| crystal | symmetry | system | method | remark | result | measured |
|---|---|---|---|---|---|---|
| Ge1 Si6 Sn1 | P4̄2m | - | r2SCANh | - | calculated band gap 0.74 eV | - |
| amorphous Si49Al34Mg17 oxide | - | - | r2SCAN+rVV10 | a learned potential made the glass; this method failed its lab check; its conductivities tend to be low | κ at 300 K in the Allen-Feldman model 1.07 W/(m·K); coefficient of thermal diffusivity at 300 K 0.519 mm²/s | - |
| Mg2 N2 Zr1 | P3̄m1 | - | r2SCAN+rVV10 | metallic, and in good metals electrons carry most of the heat | κe at 300 K (Wiedemann–Franz, r2SCAN) 44 W/(m·K); bulk modulus divided by modulus of rigidity 1.92; P-wave velocity VP 7.07 km/s; S-wave velocity VS 3.92 km/s; average sound velocity 4.37 km/s; θD 545 K; theoretical minimum κL 1.5 W/(m·K) | - |
| F1 K1 O4 S1 Sn1 | P1̄ | electrons as charge carriers | r2SCAN + SOC | - | highest power factor normalised by the relaxation time at 300 K 16 ×10¹⁰ W/(m K² s); highest power factor normalised by the relaxation time at 600 K 32 ×10¹⁰ W/(m K² s); highest power factor normalised by the relaxation time at 900 K 41 ×10¹⁰ W/(m K² s) | - |
| Cu1 Mn3 O16 P4 | Pm | (010) facet, terminated by 2 O over Mn₂P₂O₄ | r²SCAN | - | E_vac − EF 7.36 eV | - |
| Co1 Pd8 Zn2 | C2/m | - | r2SCAN + SOC | - | spin contribution to the magnetization 0.24 T | - |
| Mg2Ag2In | P4/mbm | (100) surface, 11.3 Å film | r²SCAN | doubtful | density of electronic states g(E) within roughly 0.2 eV on either side of the Fermi level 0.304 states/eV per atom | - |
| YSe3O9 | Cc | - | r²SCAN | - | me* (3° from [001]) 12 m₀; conduction-band effective mass along b 48 m₀ | - |
| La1 Nb1 O6 Sr2 | P2₁/c | p-type conduction | r2SCAN + SOC | The holes are so heavy that they may hop rather than move in bands, which the calculation assumes | highest power factor normalised by the relaxation time at 300 K 14 ×10¹⁰ W/(m K² s) | - |
| C8H9Cl2NO4 | P-1 | - | r2SCAN+rVV10 | - | C44 6.3 GPa; C55 16.6 GPa; C66 9.9 GPa; C14 -0.5 GPa; C15 0.1 GPa; C16 11.3 GPa | - |
| CuAu-ordered InGaP2 | P-4m2 | +0.5% uniaxial strain along [001] | GLLB-SC | - | calculated band gap 1.75 eV | unstrained InGaP2 (alloy, F-43m): band gap = 1.9 eV (295 K) |
| Be1 Hg3 S3 Te1 | R3m | -0.8% uniaxial strain along [1-100] | HSE06 | - | mean lateral strain ε_lat 0.254 % | - |
| Ga2 O4 Zn1 | Imma | Zn vacancy migration, ion charge: 2, path: the easiest | HSE06 on a learned potential's paths | - | migration energy ΔEm 0.45 eV | - |
| La2Co3Si | R-3m | - | r²SCAN | - | imaginary part of the interband dielectric function at 0.5 eV 44; imaginary part of the interband dielectric function at 0.75 eV 38; imaginary part of the interband dielectric function at 1 eV 38; imaginary part of the interband dielectric function at 1.25 eV 37; imaginary part of the interband dielectric function at 1.5 eV 30; imaginary part of the interband dielectric function at 2 eV 27 | - |
| Al1 Cu14 Zn1 | Amm2 | - | r²SCAN | - | average partial charge on copper by Bader partitioning -0.11 e; average partial charge on zinc by Bader partitioning -0.04 e; average partial charge on aluminum by Bader partitioning 1.59 e | - |
| C:H glass (5 at.% H, 3.186 g/cm3) | - | - | r2SCAN+rVV10 | a learned potential made the glass; the glass is under strong stress | harmonic phonon specific heat at 500 K 1.21 J/(g K); harmonic phonon specific heat at 600 K 1.41 J/(g K) | - |